Computed values

Formula  Space group  System  experiment  Method  Result
ZnAl<sub>2</sub>GeN<sub>4</sub>  No. 121  element: Ge  -  r²SCAN+rVV10, harmonic, at constant volume  C<sub>V</sub>(298 K) from r2SCAN harmonic phonons 128.8 J/(mol K)
Hf<sub>2</sub>ZrTiH<sub>4</sub>  No. 65  element: H  -  PBEsol, harmonic  upper bound over lower bound of the lowest phononic bandgap from DFT-PBEsol (taken as 1 without a gap) 4.16; zero-point vibrational energy calculated with PBEsol 133.0 meV per atom; vibrational entropy at 298 K (PBEsol) 155.2 J/(mol K); phonon band centre of the H sublattice (DFT-PBEsol) 1289 cm^-1; mean force constant of H (PBEsol) 99 N/m
dinickel silicide (Ni2Si)  No. 139  -  Ni2Si (Pnma): linear thermal expansion coefficient 16.5 10⁻⁶/K (298 K), heat capacity 72.57 J/(mol K) (298.15 K)  GGA-PBEsol  wavenumber of the lowest-lying optical phonon at the Brillouin zone centre (negative if imaginary) 217.8 cm^-1; mean linear expansion coefficient α at room temperature 8.347 ppm/°C; Grüneisen coefficient at a temperature of 300 K 1.532; C<sub>p</sub> at room temperature 66.87 J/(mol K); S at 298.15 K 74.34 J/(mol K)
KSr3PaO6  R-3c  element: Sr  -  r²SCAN, harmonic, at constant volume  C<sub>V</sub>(298 K) from r2SCAN harmonic phonons 239 J/(mol K)
Ba<sub>4</sub>Sb<sub>3</sub>  No. 220  -  -  PBEsol, quasi-harmonic to first order, at constant pressure, with the electrons' part, if any  heat capacity at constant pressure at 300 K by PBEsol 180.6 J/(mol K)
KAuTe  No. 194  -  -  GGA-PBEsol  wavenumber of the lowest-lying optical phonon at the Brillouin zone centre (negative if imaginary) 28.94 cm^-1; mean linear expansion coefficient α at room temperature 26.51 ppm/°C; linear thermal expansivity normal to the c-axis at room temperature 9.068 ppm/°C; c-axis coefficient of thermal expansion (CTE) at room temperature 61.38 ppm/°C; Grüneisen coefficient at a temperature of 300 K 1.424; C<sub>p</sub> at room temperature 75.96 J/(mol K)
Li<sub>3</sub>Cu<sub>2</sub>SbO<sub>6</sub>  No. 15  -  -  r²SCAN, harmonic, at constant volume  C<sub>V</sub>(298 K) from r2SCAN harmonic phonons 233 J/(mol K)
C16 Al<sub>2</sub>Cu  -  under 3 GPa  -  PET-OMAD-S (machine-learned potential)  S at 298.15 K 83.85 J/(mol K)
Na<sub>2</sub>Ag<sub>2</sub>Br<sub>3</sub>Cl  No. 123  -  -  r²SCAN, harmonic  first phonon band gap edge ratio from r2SCAN (upper/lower, 1 when there is no gap) 1; zero-point energy (ZPE) calculated with r2SCAN 18.7 meV per atom; DFT (r2SCAN) vibrational entropy at T = 298 K 376.8 J/(mol K)
BaMg<sub>2</sub>Sb<sub>2</sub>  No. 164  -  -  GGA-PBEsol  S at 298.15 K 195.05 J/(mol K)
YGaN<sub>2</sub>  No. 156  -  -  GGA-PBEsol  S at 298.15 K 85.96 J/(mol K)
GaBP<sub>2</sub>  No. 156  -  -  GGA-PBEsol  wavenumber of the lowest-lying optical phonon at the Brillouin zone centre (negative if imaginary) 114.6 cm^-1; mean linear expansion coefficient α at room temperature 4.160 ppm/°C; linear thermal expansivity normal to the c-axis at room temperature 4.516 ppm/°C; c-axis coefficient of thermal expansion (CTE) at room temperature 3.446 ppm/°C; Grüneisen coefficient at a temperature of 300 K 0.672; C<sub>p</sub> at room temperature 77.04 J/(mol K)
K<sub>2</sub>SrZnSb<sub>2</sub>  No. 166  element: Sr  -  a learned potential, harmonic, at constant volume, on a structure that the potential relaxed and DFT didn't  constant-volume heat capacity C<sub>V</sub> at 298 K (MLIP, harmonic approximation) 145.8 J/(mol K)
VFe2In  Fm-3m  -  -  PET-OMAD-S (machine-learned potential)  wavenumber of the lowest-lying optical phonon at the Brillouin zone centre (negative if imaginary) 178.9 cm^-1; mean linear expansion coefficient α at room temperature 9.819 ppm/°C; Grüneisen coefficient at a temperature of 300 K 2.101; C<sub>p</sub> at room temperature 93.00 J/(mol K); S at 298.15 K 111.80 J/(mol K)
beta-AlNi  -  -  linear thermal expansion coefficient 15.1 10⁻⁶/K (B2 (CsCl type)), heat capacity 45.9 J/(mol K) (300 K), standard entropy 54.1 J/(mol K) (cubic, 298 K)  GGA-PBEsol  mean linear expansion coefficient α at room temperature 11.70 ppm/°C; Grüneisen coefficient at a temperature of 300 K 1.913; C<sub>p</sub> at room temperature 45.86 J/(mol K); S at 298.15 K 51.16 J/(mol K)
half-Heusler TaFeSb  -  -  -  GGA-PBEsol  wavenumber of the lowest-lying optical phonon at the Brillouin zone centre (negative if imaginary) 184.1 cm^-1; average ε<sub>∞</sub> 20.99; mean linear expansion coefficient α at room temperature 6.223 ppm/°C; Grüneisen coefficient at a temperature of 300 K 1.607; C<sub>p</sub> at room temperature 69.57 J/(mol K); S at 298.15 K 88.71 J/(mol K)